BaPbTi2O6 (Imm2) / RPBE / calculated band gap 2.3 eV
LiScSe2 (C2/m) / r²SCAN+D4 / volume 20 Å³ per atom
MgNi₃B₂ (P6₂22) / PBEsol / magnetic moment 0.0 μB per atom
Cd2ZnS3 (I-4m2) / HSE06@PBE / calculated band gap 2.3 eV
HfS2 (I41/amd) / r²SCAN / density 5.70 g/cm³ / energy above competing phases 113 meV/atom / cohesive energy 5.78 eV/atom; vs lab value: HfS2 (hexagonal, P-3m1): density = 6.03 g/cm³ (theoretical density)
Mg3Cd (P63/mmc), (0001) surface, 7.7 Å film / PBE / density of states within about 0.2 eV of the Fermi level 0.564 states/eV per atom
shcherbinaite (divanadium pentoxide) / r²SCAN / bulk modulus 65 GPa; vs lab value: bulk modulus = 50 GPa
SrAlH₄Cl (P-1) / r²SCAN / formation energy -0.8 eV per atom
CsTi₂As₂H (P4/mmm) / PBEsol / formation energy -0.7 eV per atom
CoTe (cobalt monotelluride) (P6₃/mmc) / PBEsol / mean Fermi velocity 3.733 10⁵ m/s / Drude plasma energy (mean over directions) 4.869 eV / Drude plasma energy (along c) 5.068 eV / resistivity times mean free path, ρλ (mean over directions) 9.856 10⁻¹⁶ Ω m² / resistivity times mean free path, ρλ (in the basal plane) 10.25 10⁻¹⁶ Ω m² / resistivity times mean free path, ρλ (along c) 9.147 10⁻¹⁶ Ω m²
HfTaC₂ (P4/nmm) / MACE-MPA-0 (machine-learned potential) / lowest optical phonon at the zone centre (negative if imaginary) 111.2 cm⁻¹
inverse perovskite Sm₃InN / the free ion's multiplets / free f ion's effective moment at 300 K 1.6 μB
Cs₃NaPb₄ (Cmcm) / r²SCAN / density 5.72 g/cm³ / energy above competing phases -17 meV/atom / cohesive energy 2.20 eV/atom
scheelite-type calcium molybdenum oxide (I4₁/a) / r²SCAN / density 4.27 g/cm³ / cohesive energy 5.93 eV/atom; vs lab value: density = 4.256 g/cm³ (scheelite, 298 K, X-ray diffraction)
HfRuP (P-62m) / r²SCAN, from the optical spectrum / plasma energy of the free electrons 3.02 eV
MoNiP₂ (P6₃/mmc) / a learned potential, quasi-harmonic to first order, on a structure that the potential relaxed and DFT didn't / mean linear thermal expansion at 300 K by a learned potential 6.9 10⁻⁶/K / mean linear thermal expansion from 300 to 1000 K by a learned potential 7.7 10⁻⁶/K / mean Grüneisen parameter at 300 K by a learned potential 1.50 / thermal pressure coefficient at 300 K by a learned potential 4.00 MPa/K / thermal expansion along a at 300 K by a learned potential 5.1 10⁻⁶/K / thermal expansion along b at 300 K by a learned potential 5.1 10⁻⁶/K
Li₁₃Al₂Si₂ (R-3m) / PBE / density 1.23 g/cm³ / energy above competing phases 18 meV/atom / cohesive energy 2.35 eV/atom / states at Fermi level 0.25 per eV per atom
o-MAX TiMo₂AlC₂ / phonons alone in r²SCAN, at 300 K / mean free path of electrons at 300 K in r2SCAN 3.3 nm
NiF4 (Cmce) / r²SCAN / density 3.95 g/cm³ / energy above competing phases 40 meV/atom / cohesive energy 3.16 eV/atom / states at Fermi level 0.43 per eV per atom
Mg3PN (Imma) / an optimally tuned hybrid (PBE-based) / calculated excess of the least direct gap over the band gap, by the optimally tuned hybrid 0.00 eV / tuned share of exact exchange at short range 24.9 % / spread of the Wannier function that it's tuned on 3.03 Å²
Mo₂AlC MAX phase / r²SCAN / density 7.26 g/cm³ / energy above competing phases 65 meV/atom / cohesive energy 5.79 eV/atom / states at Fermi level 0.43 per eV per atom
HfTiO₄ (hafnium titanate) (Pmn2₁), [001]–[010] shear strain: +3.38% / HSE06 / calculated band gap 5.0 eV; vs lab value: HfTiO4 (orthorhombic, Pbcn): optical gap = 3.42 eV (film, annealed, indirect allowed transition, XPS Hf:Ti 0.38:0.62, optical absorption)
TiF₂ (titanium(II) fluoride) (Fm-3m) / r²SCAN / density 4.21 g/cm³ / cohesive energy 5.36 eV/atom; vs lab value: TiF2 (phase not stated): density = 3.7 g/cm³
Li₃TaO₄ (trilithium tantalate) (P6₃mc) / HSE06 / calculated band gap 7.0 eV; vs lab value: Li3TaO4 (alloy, Fm-3m): band gap = 4.65 eV